{"formula": "Ba12Au6Bi intermetallic", "sg": "#204", "xc": "r²SCAN", "ΔE_hull [meV/atom]": 40, "cohesive energy [eV/atom]": 3.13, "density [g/cc]": 6.43, "formation energy E_f calculated with spin–orbit coupling (SOC) [eV/atom]": -0.643}
{"formula": "La2CuPuS5", "sg": "Cmc21", "xc": "HSE", "calculated minimum vertical gap between the valence and conduction bands [eV]": 0.39}
{"formula": "CuGe2As3", "sg": "Cc", "xc": "r²SCAN", "bulk modulus B [GPa]": 72}
{"formula": "vanadium chromium germanide VCr2Ge", "sg": "#40", "xc": "r²SCAN", "elastic constant C11 [GPa]": 320, "elastic constant C12 [GPa]": 29.1, "elastic constant C13 [GPa]": 25.4, "elastic constant C22 [GPa]": 271, "elastic constant C23 [GPa]": 45.8, "elastic constant C33 [GPa]": 283}
{"formula": "BaCa2Ag", "sg": "Immm", "xc": "r²SCAN", "Vzz at the Ba nucleus [×10²¹ V/m²]": -5.94, "ηQ(Ba)": 0.87, "magnitude of the Ba quadrupole coupling constant [MHz]": 33.9, "frequency of the uppermost Ba NQR line [MHz]": 19.0, "Vzz at the Ca nucleus [×10²¹ V/m²]": 1.51, "ηQ(Ca)": 0.35}
{"formula": "ThP2N4", "sg": "#5", "xc": "r2SCAN + spin-orbit coupling", "spin-splitting energy ΔE (VB) [meV]": 15, "valence-band spin-splitting coefficient α [eV Å]": 0.21, "energy separation of the spin-split conduction bands [meV]": 7, "spin-splitting parameter α of the conduction band [eV Å]": 0.15}
{"formula": "Hf3Ir4Al8 intermetallic", "sg": "#225", "xc": "r²SCAN", "density [g/cc]": 10.81, "energy relative to competing phases [meV/atom]": -27, "cohesive energy [eV/atom]": 6.05, "electronic DOS g(EF) [per eV per atom]": 0.25}
{"formula": "scandium carbide Sc3C2", "sg": "#164", "xc": "LDA", "volume [Å^3/atom]": 15.5}
{"formula": "cesium silver bismuth bromide double perovskite", "lab value": "a = 11.29 Å (293 K, powder X-ray diffraction)", "xc": "LDA", "unit cell dimension a [angstrom]": 10.997}
{"formula": "Ba2IrZn intermetallic", "sg": "#38", "xc": "r²SCAN", "worst-axis ρ0λ [×10⁻¹⁶ Ω m²]": 53.5}
{"formula": "Pb4SnSTe4", "sg": "#139", "case": "-1.6% uniaxial strain along [001]", "xc": "LDA", "volume [Å^3/atom]": 30.8}
{"formula": "Zr3Pd2In intermetallic", "sg": "#123", "xc": "HSE", "density of states N(E) averaged over approximately EF ± 0.4 eV [states/eV per atom]": 0.702}
{"formula": "ZrNiIn5 intermetallic", "sg": "#123", "xc": "r²SCAN", "shear modulus of elasticity [GPa]": 25.9, "elastic modulus (E) [GPa]": 70.6, "Poisson's ratio (μ)": 0.36, "density [g/cc]": 8.15, "bulk modulus −V(∂P/∂V) [GPa]": 85.2, "universal anisotropy index (5G_V/GR + KV/KR − 6)": 0.93}
{"formula": "CaNbGe", "sg": "P4/nmm", "xc": "r²SCAN", "CIELAB lightness L*": 74, "a*": 4, "CIELAB b*": -7, "chroma (C*ab)": 8}
{"formula": "Ti2Ga5 intermetallic", "sg": "#127", "case": "(100) surface plane, 4.5 Å film", "xc": "GGA-PBEsol", "specific surface energy [J/m^2]": 1.74}
{"formula": "NiIr6Ga5", "sg": "Immm", "xc": "r²SCAN", "remark": "metallic, and in good metals electrons carry most of the heat", "Pugh's ratio B/G": 2.75, "longitudinal sound velocity [km/s]": 4.83, "shear wave velocity [km/s]": 2.39, "mean sound speed [km/s]": 2.68, "Debye temperature [K]": 334, "minimum lattice thermal conductivity [W/m-K]": 0.94}
{"formula": "BaSr5Ca6 intermetallic", "sg": "#71", "xc": "r²SCAN", "average QTAIM atomic volume of Ba [Å3]": 45.4, "average QTAIM atomic volume of Sr [Å3]": 36.0, "average QTAIM atomic volume of Ca [Å3]": 63.2}
{"formula": "CaVAsO6", "sg": "#163", "xc": "r²SCAN", "volume [Å^3/atom]": 11.7}
{"formula": "lead cadmium sulfide Pb3Cd2S5", "sg": "#160", "xc": "r2SCAN+rVV10", "unit cell dimension a [angstrom]": 4.141, "unit-cell parameter c [angstrom]": 53.44, "density [g/cc]": 6.320, "avg. NN distance rNN [angstrom]": 2.638}
{"formula": "Sr3GaN3", "sg": "P63/m", "case": "Mg on Ga's site, in the growth that favours it most", "xc": "r2SCAN with HSE06 band edges", "formation energy in the +3 charge state with the Fermi level at the valence band maximum [eV]": 0.74, "formation energy in the +2 charge state with the Fermi level at the valence band maximum [eV]": 1.26, "formation energy in the +1 charge state with the Fermi level at the valence band maximum [eV]": 2.22, "formation energy in the 0 charge state with the Fermi level at the valence band maximum [eV]": 1.71, "formation energy in the -1 charge state with the Fermi level at the valence band maximum [eV]": 2.37}
{"formula": "K3Hg2Cl2F5", "sg": "#139", "xc": "r²SCAN", "ΔE_hull [meV/atom]": 20, "cohesive energy [eV/atom]": 2.95, "density [g/cc]": 4.53, "formation energy E_f calculated with spin–orbit coupling (SOC) [eV/atom]": -2.072}
{"formula": "Co3Ni intermetallic", "sg": "#59", "xc": "r²SCAN", "heat of formation [eV/atom]": -0.01}
{"formula": "bismuth manganese gallium oxide BiMnGaO5", "sg": "#55", "case": "(001) surface plane, terminated by a half layer of Bi2O2, with MnO2 beneath", "xc": "r2SCAN+U", "outward relaxation of surface Bi atoms relative to the slab center [angstrom]": -0.23, "outward relaxation of surface O atoms relative to the slab center [angstrom]": -0.16}
{"formula": "Eu3Zn2Sb3O14", "sg": "#166", "xc": "r²SCAN", "Vzz at the Sb nucleus [×10²¹ V/m²]": -14.7, "ηQ(Sb)": 0.09, "magnitude of the Sb quadrupole coupling constant [MHz]": 193, "frequency of the uppermost Sb NQR line [MHz]": 57.9}
{"formula": "As2TeSe2", "sg": "#160", "xc": "r2SCAN+rVV10", "elastic constant C11 [GPa]": 103, "elastic constant C12 [GPa]": 33.8, "elastic constant C13 [GPa]": 20.5, "elastic constant C33 [GPa]": 41.2, "elastic constant C44 [GPa]": 17.1, "elastic constant C14 [GPa]": -8.7}
{"formula": "ScZr2Rh intermetallic", "sg": "#139", "xc": "r²SCAN", "real part of the dielectric function at 633 nm": -4.6, "ε2 at 633 nm": 20}
{"formula": "sodium calcium bismuth oxide NaCaBiO3", "sg": "#15", "xc": "r²SCAN", "ΔE_hull [meV/atom]": 39, "cohesive energy [eV/atom]": 4.35, "density [g/cc]": 6.18, "formation energy E_f calculated with spin–orbit coupling (SOC) [eV/atom]": -1.943}
{"formula": "barium americium sulfide BaAm2S4", "sg": "#62", "xc": "r2SCAN+rVV10", "DOS at the Fermi level [per eV per atom]": 0.51}
{"formula": "scheelite-type ScVO4", "sg": "I41/a", "case": "(101) surface", "xc": "r²SCAN", "specific surface energy [J/m^2]": 0.93}
{"formula": "potassium sodium indium phosphide K2NaInP2", "sg": "#72", "case": "p-type conduction", "xc": "r2SCAN + spin-orbit coupling", "(PF/τ)_max (300 K) [×10¹⁰ W/(m K² s)]": 7.7, "(PF/τ)_max (600 K) [×10¹⁰ W/(m K² s)]": 17, "(PF/τ)_max (900 K) [×10¹⁰ W/(m K² s)]": 24}
{"formula": "chromium cobalt gallium carbide CrCoGaC", "sg": "#164", "xc": "r²SCAN", "volume [Å^3/atom]": 10.8}
{"formula": "TiFeCo4Si2", "sg": "P4/mmm", "xc": "r²SCAN", "net magnetization [μB/atom]": 1.00}